Calculated properties

NaLiU2S5 (I4/m) / r2SCAN / total magnetic moment per atom: 0.0 μB per atom
Fe₅Ga (No. 123), in the Fe₅Si lattice / MS1 / total magnetic moment per atom: 1.9 μB per atom
Pa15ZrN16 (Im-3m) / r2SCAN / total magnetic moment per atom: 0.0 μB per atom
FeNiRhIr (Pmm2) / r2SCAN / total magnetic moment per atom: 0.0 μB per atom
SnGeC (No. 12) / r2SCAN / total magnetic moment per atom: 0.0 μB per atom
Pb₂Ge₃Te₅ (No. 160) / r²SCAN+rVV10 / total magnetic moment per atom: 0.0 μB per atom
Ru₃Si (No. 225) / r2SCAN / total magnetic moment per atom: 0.8 μB per atom
In₂CrSe₄ (No. 74) / r²SCAN+rVV10 / total magnetic moment per atom: 0.5 μB per atom
CuSeO₃ (copper selenite) (No. 14) / r²SCAN+rVV10 / total magnetic moment per atom: 0.0 μB per atom [experimental value: CuSeO3 (Pnma): saturation moment per atom 0.14 μB (powder, magnetometry)]
Pb4Fe3O8I (P4/mmm), at 3 GPa / SCAN / total magnetic moment per atom: 0.9 μB per atom
TiSe₂ (titanium diselenide) (No. 227) / r²SCAN+rVV10 / total magnetic moment per atom: 0.0 μB per atom
CuGeF₄ (No. 15) / r²SCAN0 / total magnetic moment per atom: 0.2 μB per atom